Calculated properties

formula  symmetry  system  experiment  theory  theoretical electronic band gap [eV]
GeBi₄Te₇  P3̄m1  +3% [11̄00]/[0001] shear strain  unstrained GeBi4Te7 (P-3m1): band gap 0.21 eV (electrical resistivity)  B3PW91  1.34
KCu₂Mg₂V₃O₁₂  C2/c  -  -  HSE  3.47
In₂GaB₆  R3̄m  -  -  r²SCAN  0.00
AgZn₂GaS₂Se₂  Cm  -  -  HSEsol  1.32
FeTlAl  I4mm  -  -  HSE  0.00
TaO₂ (tantalum dioxide)  P2₁/c  -  TaO2 (P42/mnm): band gap 0.3 eV (film, spectroscopic ellipsometry)  HSE  1.01
Ca₅FePb₃  P6₃/mcm  -  -  HSE  0.00
NaCaPbNbO₆  F4̄3m  cell parameters taken from NaSrPbNbO₆  -  DD-RSH-CAM  4.43
Bi4SiTe7  P-3m1  -  -  HSE  0.76
Mg₄S₂SeTe  I4̄2m  -  -  M06-SX  3.20
C₁₅H₂₀N₂O₂  C2  -  -  HSE  4.13
ZrS₃ (zirconium trisulfide)  P2₁/m  under uniaxial strain of +1.5% in the [100] direction  unstrained ZrS3 (monoclinic, P21/m): optical gap 2.17 eV (single crystal, optical transmission)  HSE06+D3(BJ)  1.91
RbLiZnF6  P312  +0.75% uniaxial strain along [0001]  -  HSE  0.00
MgHfAs2  C2/m  -  -  optB88-vdW  0.00
LaCu₂O₄  I4₁/a  -  -  HSE  1.77
Cd₅SeTe₄  I4̄  -  Cd5SeTe4 (alloy, F-43m): band gap 1.43 eV (photoluminescence)  r²SCAN  1.09